First-principles data

formula & symmetry & case & lab value & theory & volume [Å³ per atom] \\
\hline
B2 MgLa & Pm-3m & +1% uniaxial strain along [001] & unstrained MgLa (Pm-3m): volume = 31.17 Å³/atom (diffraction) & PBEsol & 29.9 \\
zinc-blende BP & F-43m & - & volume = 11.77 Å³/atom (diffraction) & PET-OMAD-S+D3(BJ) (machine-learned potential) & 11.3 \\